DFT results

[PET-OMAD-S (machine-learned potential)] Rb4ICl3 (Pm-3m): directionally averaged linear coefficient of thermal expansion (CTE) at 300 K = 44.90 ppm/°C, average Grüneisen parameter at 300 K = 1.807, constant-pressure heat capacity at 300 K = 211.52 J/(mol K), entropy at 298.15 K = 425.44 J/(mol K)
[PET-MAD, quasi-harmonic to first order, at constant pressure (on a structure that the potential relaxed and DFT didn't)] 2H delafossite CuInO2: MLIP-predicted specific heat at constant pressure at 300 K = 81.2 J/(mol K)
[PET-OMat, quasi-harmonic to first order, at constant pressure, on a structure that the potential relaxed and DFT didn't] thallium lead antimonide Tl2PbSb (P4/nmm): MLIP-predicted specific heat at constant pressure at 300 K = 106.8 J/(mol K)
[r²SCAN, harmonic, at constant volume] rhodium copper silicide Rh2CuSi (Fm-3m): lattice specific heat at 298 K in the harmonic approximation (r2SCAN) = 91.6 J/(mol K)
[DFT-PBEsol] 9R Li: directionally averaged linear coefficient of thermal expansion (CTE) at 300 K = 35.39 ppm/°C, linear thermal expansion coefficient perpendicular to the c axis at 300 K = 32.43 ppm/°C, α_c at 300 K = 41.30 ppm/°C, average Grüneisen parameter at 300 K = 0.767, constant-pressure heat capacity at 300 K = 23.45 J/(mol K), entropy at 298.15 K = 26.67 J/(mol K) [experimental value: Li (Im-3m): linear thermal expansion coefficient = 46 10⁻⁶/K (298 K, CRC Handbook value), linear thermal expansion coefficient = 45 10⁻⁶/K (298 K), linear thermal expansion coefficient = 46 10⁻⁶/K (298 K), Grüneisen parameter = 0.9 (298 K), heat capacity = 24.41 J/(mol K), standard entropy = 29.1 J/(mol K) (298.15 K, evaluated compilation)]
[DFT-PBEsol] rocksalt ClRb (Fm-3m), under an applied pressure of 1 GPa: constant-pressure heat capacity at 300 K = 50.62 J/(mol K), entropy at 298.15 K = 91.34 J/(mol K) [experimental value: ClRb (Fm-3m) at ambient pressure: heat capacity = 12.3 cal/(mol K) (298 K), standard entropy = 95.9 J/(mol K) (298 K)]
[PET-OMat, anharmonic (SCPH), on a structure that the potential relaxed and DFT didn't] RbCd2 intermetallic (P63/mmc), temperature: 100: lattice vibrational entropy at T = 100 K (SCPH, ML force field) = 98.7 J/(mol K), dynamical stabilization temperature (SCPH, machine-learned potential) = 0.0 K
[DFT-PBEsol] cubic diamond (C), under an applied pressure of 8 GPa: directionally averaged linear coefficient of thermal expansion (CTE) at 300 K = 0.918 ppm/°C, average Grüneisen parameter at 300 K = 0.720, constant-pressure heat capacity at 300 K = 6.120 J/(mol K), entropy at 298.15 K = 2.324 J/(mol K) [experimental value: C (Fd-3m) at ambient pressure: linear thermal expansion coefficient = 1 10⁻⁶/K (293 K, selected literature value), heat capacity = 6.183 J/(mol K) (300 K, handbook value); C (diamond, Fd-3m) at ambient pressure: Grüneisen parameter = 1.1 (293 K, from expansion), standard entropy = 0.58 cal/(mol K) (298 K, third-law, heat capacities fitted to a universal curve, heat capacity integration)]
[DFT-PBEsol] Nb: directionally averaged linear coefficient of thermal expansion (CTE) at 300 K = 7.123 ppm/°C, average Grüneisen parameter at 300 K = 1.664, constant-pressure heat capacity at 300 K = 25.07 J/(mol K), entropy at 298.15 K = 35.60 J/(mol K) [experimental value: linear thermal expansion coefficient = 7.31 10⁻⁶/K (293 K), Grüneisen parameter = 1.68 (at normal volume (V/V0 = 1)), heat capacity = 24.6 J/(mol K) (standard conditions), standard entropy = 36.5 J/(mol K) (298 K)]
[PBEsol, quasi-harmonic to first order, at constant pressure, with the electrons' part, if any] NaCl-type PSc: isobaric heat capacity C_p at 300 K (PBEsol) = 44.8 J/(mol K)
[PBEsol, quasi-harmonic to first order, at constant pressure, with the electrons' part, if any] SmBN2 (R-3m): isobaric heat capacity C_p at 300 K (PBEsol) = 70.0 J/(mol K)
[DFT-PBEsol] hafnium ruthenium platinum silicide HfRuPtSi2 (I-4m2): wavenumber of the lowest-lying optical phonon at the Brillouin zone centre (negative if imaginary) = 82.24 cm⁻¹, directionally averaged linear coefficient of thermal expansion (CTE) at 300 K = 8.158 ppm/°C, average Grüneisen parameter at 300 K = 2.167, constant-pressure heat capacity at 300 K = 113.00 J/(mol K), entropy at 298.15 K = 153.80 J/(mol K)
[PET-OMAD-S (machine-learned potential)] 3R-AlCuO2: wavenumber of the lowest-lying optical phonon at the Brillouin zone centre (negative if imaginary) = 142.6 cm⁻¹, directionally averaged linear coefficient of thermal expansion (CTE) at 300 K = 6.822 ppm/°C, linear thermal expansion coefficient perpendicular to the c axis at 300 K = 10.69 ppm/°C, α_c at 300 K = -0.920 ppm/°C, average Grüneisen parameter at 300 K = 1.178, constant-pressure heat capacity at 300 K = 71.88 J/(mol K) [experimental value: linear thermal expansion coefficient = 11 10⁻⁶/K (delafossite, along a), linear thermal expansion coefficient = 4.1 10⁻⁶/K (delafossite, along c)]
[a learned potential, harmonic, on a structure that the potential relaxed and DFT didn't] Na3O4P (Pnma): ZPE (MLIP) = 72.8 meV/atom, S_vib (298 K, MLIP) = 175.2 J/(mol K) [experimental value: Na3O4P (tetragonal, P-421c): standard entropy = 174 J/(mol K) (298 K)]
[PET-OMAD, harmonic (on a structure that the potential relaxed and DFT didn't)] CsInSiTe4 (P2), element: In: first phononic band gap edge ratio from a machine-learned interatomic potential (upper/lower, 1 when there is no gap) = 1.18, ZPE (MLIP) = 22.3 meV/atom, S_vib (298 K, MLIP) = 331.1 J/(mol K), lattice specific heat C_v at 298 K (harmonic phonons, ML potential) = 166.6 J/(mol K), In phonon band center (MLIP) = 111 cm⁻¹, single-axis rms vibrational amplitude of indium at 298 K with a machine learning interatomic potential = 0.153 Å
[DFT-PBEsol] indium aluminum phosphide InAlP2 (P3m1): wavenumber of the lowest-lying optical phonon at the Brillouin zone centre (negative if imaginary) = 71.89 cm⁻¹, directionally averaged linear coefficient of thermal expansion (CTE) at 300 K = 3.348 ppm/°C, linear thermal expansion coefficient perpendicular to the c axis at 300 K = 3.342 ppm/°C, α_c at 300 K = 3.361 ppm/°C, average Grüneisen parameter at 300 K = 0.480, constant-pressure heat capacity at 300 K = 87.04 J/(mol K)